First-principles data

With DFT-HSE06, we obtain for C₁₈H₁₈O₂S₂ [P2₁/c, No. 14] a calculated band gap of 3.97 eV. With DFT-HSE06, we obtain for Cs2CdVBr6 [Fm-3m] a calculated band gap of 2.39 eV. With DFT-HSE06, we obtain for Cl4 K2 O2 Os1 [I4/mmm, No. 139] a calculated band gap of 3.34 eV. With r²SCAN+U, we obtain for Mo2O5 [Pmmn] a calculated band gap of 1.32 eV. With LAK, we obtain for In1 Pt1 [R3̄m, No. 166] a calculated band gap of 0.00 eV. With HISS, we obtain for spinel Ag₂WO₄ (with r2SCAN cell and atomic positions) a calculated band gap of 4.13 eV. Experimentally, it has a band gap of 3.21 eV (powder, diffuse reflectance). Calculations on Cd3 Se2 Te1 [C222, No. 21] with DFT-PBEsol yield a calculated band gap of 0.42 eV. With DFT-HSE06, we obtain for a (010) slab of O4 Ti1 V1 [Imm2, No. 44] (3.8 Å thick film) a calculated band gap of 2.01 eV. Calculations on 2-MnP₄ [P1̄, No. 2] (under biaxial strain of +2% in the (010) plane) with DD-RSH-CAM yield a calculated band gap of 1.65 eV. As measured, unstrained MnP4 (monoclinic 8-layer (8L), C2/c) has a band gap of 0.28 eV (single crystal, thermal gap, twice the resistivity activation energy, resistivity vs temperature). Calculations on Al1 S4 W1 [Cmmm, No. 65] with DFT-r2SCAN yield a calculated band gap of 0.00 eV. Calculations on Ba5 Ni4 O21 Y8 [I4/m, No. 87] with r²SCAN+U yield a calculated band gap of 2.35 eV. With DFT-r2SCAN, we obtain for Ag5 In5 Mg2 [Pmmm, No. 47] a calculated band gap of 0.00 eV.